First-principles data

AsHgS₃Tl (Cmce, No. 64) (evaluated at temperature T = 300 K) was studied in r2SCAN+rVV10, where its cutoff frequency for 50% of the phonon heat transport in 100 nm grains equals 24 cm-1 and its cutoff frequency for 90% of the phonon heat transport in 100 nm grains equals 119 cm-1.
Within r2SCAN+U, Mo₇Nd₇O₃₀ (R3̄, No. 148) is found to have a crystal density of 6.41 g cm⁻³ and a ΔE vs. competing phases of 13 meV atom⁻¹.
Within HSE06, Sr5In2P6 (Pbam) is found to have a calculated lowest direct bandgap of 0.99 eV and a calculated band gap in the presence of spin-orbit coupling of 0.99 eV.
Cs2LiTbCl6 (Fm-3m) was studied in r2SCAN+rVV10 (remark: 4f levels left out), where its calculated lowest direct bandgap equals 5.48 eV.
AsS₃Sc₄ (I4/mmm, No. 139) was studied in r2SCAN with the coupling to phonons, where its electronic heat capacity coefficient calculated with r2SCAN, after any correction for spin-orbit interaction equals 13.16 mJ/(mol K²).
Within r2SCAN+U+rVV10, CoOF3 (C2/m) is found to have an electric field gradient (EFG) Vzz at cobalt nuclei of -26.1 ×10²¹ V/m², an asymmetry parameter η of the Co EFG tensor of 0.23, a Co quadrupolar coupling constant CQ (absolute value) of 265 MHz, a highest NQR transition frequency for Co of 56.5 MHz, an electric field gradient (EFG) Vzz at oxygen nuclei of 13.8 ×10²¹ V/m² and an asymmetry parameter η of the O EFG tensor of 0.11.
vacancy-ordered double perovskite Cl₆Cs₂Sn (temperature: 300) was studied in Boltzmann equation in r2SCAN, where its mean ratio of phonon line width to phonon frequency at 300 K (DFT-BTE, r2SCAN) equals 8.12 %.
Ge₃InLa₄ (Pmm2, No. 25) was studied in r2SCAN, where its volume equals 28.5 Å³ per atom.
Within r2SCAN, AlB₂Ir₅Mg₂ (P4/mbm, No. 127) is found to have an electric field gradient (EFG) Vzz at magnesium nuclei of -0.48 ×10²¹ V/m², an asymmetry parameter η of the Mg EFG tensor of 0.75, a Mg quadrupolar coupling constant CQ (absolute value) of 2.33 MHz, a highest NQR transition frequency for Mg of 0.643 MHz, an electric field gradient (EFG) Vzz at aluminum nuclei of 1.13 ×10²¹ V/m² and an asymmetry parameter η of the Al EFG tensor of 0.00.
Within optPBE-vdW, Ag₂Se (P3̄m1, No. 164) is found to have a volume of 21.4 Å³ per atom. In experiments on Ag2Se (P212121), the volume is 19.86 Å³/atom (290 K, diffraction).
Ta 4f7/2 in BTa (Cmcm, No. 63) was studied in HSE06, where its binding energy EB (EF = 0) equals 22.52 eV.
B₂Mn (Pmmn, No. 59) was studied in r2SCAN, where its B quadrupolar coupling constant CQ (absolute value) equals 0.584 MHz and its highest NQR transition frequency for B equals 0.294 MHz.
ErLiSe₂ (R3̄m, No. 166) was studied in r2SCAN, where its high-frequency relative permittivity equals 6.03, its ε_ionic equals 12.6, its optical index n equals 2.45, its birefringence equals 0.227, its normal-incidence reflectance below the band gap equals 0.177 and its αe equals 13.5 Å³ per formula unit.
Within LDA, D03 Fe₃Ge is found to have an electronic DOS in a window of about ±0.2 eV centered on the Fermi energy of 0.862 states/eV per atom, a Fermi velocity averaged over the Fermi surface of 2.482 10⁵ m/s, a spin polarization near the Fermi level of -22.66 % and a largest local magnetic moment (spin contribution) of 2.514 μ_B. Experimentally, Fe3Ge (Pm-3m) has an ordered moment of 2.2 μB (for Fe, by magnetisation measurements).
Within r2SCAN shifted to the HSE06 gap, K3Ca2NbO6 (C2/m) is found to have a direct absorption onset at α = 1 μm⁻¹ of 5.52 eV, a calculated offset of the absorption onset above the band gap of 0.29 eV, a direct absorption onset at α = 10 μm⁻¹ of 5.60 eV, a direct-transition absorption coefficient α(589 nm) of 0.00 per μm and a maximum theoretical PV efficiency for a 0.5-micrometer-thick absorber (direct absorption only) of 0.0 %.
Within r2SCAN with HSE06 band edges, Cr_{Te} in BaGeO₆Te (P312, No. 149) is found to have a no. of unpaired electrons for defect charge +2 of 0.00, a no. of unpaired electrons for defect charge +1 of 1, a no. of unpaired electrons for defect charge 0 of 0.00, a no. of unpaired electrons for defect charge -1 of 1, a no. of unpaired electrons for defect charge -2 of 2 and a no. of unpaired electrons for defect charge -4 of 2.